We ran HSE06 on C13H14BrNO4 (C2) and found that its calculated band gap is 3.8 eV.
We ran r2SCAN+U on MnHfF6 (manganese hafnium fluoride) (R-3) and found that its electron density of states mass is 0.62 m_e, its effective density of conduction states at 300 K is 1.2e+19 per cm³, its distance to the next conduction band of its spin is 0.28 eV, its hole density of states mass is 31 m_e, its effective density of valence states at 300 K is 4.2e+21 per cm³ and its distance to the next valence band of its spin is 0.00 eV.
In the lab, BaSi2 (orthorhombic, Pnma) shows a highest zone-centre phonon of 486 cm⁻¹ (film, Raman microscopy). We ran PBEsol on trigonal barium disilicide (remark: without LO-TO splitting) and found that its highest zone-center phonon frequency is 418 cm⁻¹.
We ran r2SCAN shifted to the HSE06 gap on Y2Mg3UN6 (yttrium magnesium uranium nitride) (C2/m) and found that its calculated onset above band gap is 0.18 eV, its onset of direct absorption at 10 per μm is 3.57 eV, its direct absorption at 589 nm is 0.00 per μm and its efficiency of an ideal solar cell 0.5 μm thick by direct absorption is 7.7 %.
When electrons in Ba3(BO3)(PO4) (P63mc) is calculated with HSE06 + spin-orbit coupling, the Seebeck coefficient at 900 K (doping 1e+18 per cm³) is -579 μV/K, the Seebeck coefficient at 900 K (doping 1e+19 per cm³) is -381 μV/K, the Seebeck coefficient at 900 K (doping 1e+20 per cm³) is -191 μV/K and the Seebeck coefficient at 900 K (doping 1e+21 per cm³) is -49 μV/K.
When K2TaNbO6 (potassium tantalum niobium oxide) (P4mm) (gap: HSE06, wavelength: 589, thickness: 500) is calculated with r2SCAN, the calculated Kane energy of the transition across the least direct gap is 3.50 eV.
We ran HSE06 + spin-orbit coupling on conduction electrons in Mg2V2O7 (magnesium pyrovanadate) (C2/c) and found that its highest power factor over relaxation time (300 K) is 12 ×10¹⁰ W/(m K² s), its highest power factor over relaxation time (600 K) is 14 ×10¹⁰ W/(m K² s) and its highest power factor over relaxation time (900 K) is 13 ×10¹⁰ W/(m K² s).
When NiCO4 (P21) is calculated with r2SCAN+U, the mean electron effective mass is 8.60 electron masses.